Simulation summary

We ran r2SCAN+rVV10 with HSE06 band edges on a P substitutional on S (P$_{S}$) in galena (lead sulfide) (under the most favorable growth conditions for the defect) and found that its formation energy with the Fermi level at midgap is 0.29 eV.
We ran r2SCAN on La2 O4 (#71) and found that its pressure coefficient of the band gap dE_g/dP is -4.2 meV/GPa, its computed slope of E$_{g}$ versus the natural logarithm of volume is 0.40 eV, its computed direct-gap volume deformation potential a$_{V}$ is 0.40 eV and its bulk modulus under hydrostatic loading is 94.8 GPa.
We ran r2SCAN on Al3 Mg1 Sc12 (#123) and found that its bulk modulus K is 62 GPa.
When electrons in CoPS (Pbca) is calculated with r2SCAN+SOC (remark: The undoped crystal's own electrons and holes change the coefficient by 10 μV/K or more up to 10¹⁸ per cm³ at 900 K, and the second set's often at heavier doping and lower temperature too. Those values hang on the gap, and on giving electrons and holes the same relaxation time. r2SCAN usually makes a gap too narrow. HSE06 gives these bands a gap of 1.88 eV), the Seebeck coefficient α for a doping density of 1e+18/cm³ at 300 K is -613 μV K⁻¹, the Seebeck coefficient α for a doping density of 1e+19/cm³ at 300 K is -416 μV K⁻¹, the Seebeck coefficient α for a doping density of 1e+20/cm³ at 300 K is -228 μV K⁻¹ and the Seebeck coefficient α for a doping density of 1e+21/cm³ at 300 K is -111 μV K⁻¹.
When a film of β-W(100) on fcc Co(100) is calculated with r2SCAN+rVV10, the work of separation per unit area is 5.65 J/m2, the shortest film–substrate distance is 2.42 angstrom and the contact potential difference Φ(W) − Φ(Co) is 0.76 eV.
When O on P's site in B2AsP (P-4m2) is calculated with r2SCAN with HSE06 band edges, the no. of unpaired electrons for defect charge +1 is 0.00 and the no. of unpaired electrons for defect charge 0 is 1.
We ran r2SCAN on a (201)-oriented surface of NiSi$_{2}$ (nickel disilicide) (#64) (terminated by Si over Ni$_{2}$Si$_{2}$) and found that its surface energy per unit area is 1.14 J/m2.
Measurements on unstrained Ba2CaWO6 (I4/m) find a band gap of 3.6 eV (powder, diffuse reflectance). We ran TPSS on Ba2CaWO6 (C2/m) (-1% uniaxial strain along [001]) and found that its computed E$_{g}$^dir is 2.944 eV.
When Bi1 Cu1 Ge1 Y2 (#194) is calculated with HSE06, the computed band-gap energy is 0.00 eV.
When a film of SiO$_{2}$(100) (I$\bar{4}$2d) on cubic ScNiSb(110) is calculated with r2SCAN+rVV10, the shortest film–substrate distance is 1.94 angstrom.
When As1 Cu1 Sr1 (#109) is calculated with r2SCAN+SOC, the spin splitting ΔE$_{VB}$ is 16 meV, the CB spin splitting is 5 meV and the spin-splitting coefficient α for conduction electrons is 0.19 eV Å.
When Ag2 F8 Mg3 (#12) (calculated at 300 K) is calculated with r2SCAN, the size of cubic forces relative to harmonic forces in per cent for classical thermal motion is 22, the four-phonon percentage of the total scattering rate of heat-carrying phonons is 14 and the percent of lattice heat conduction due to interband phonon tunneling is 22.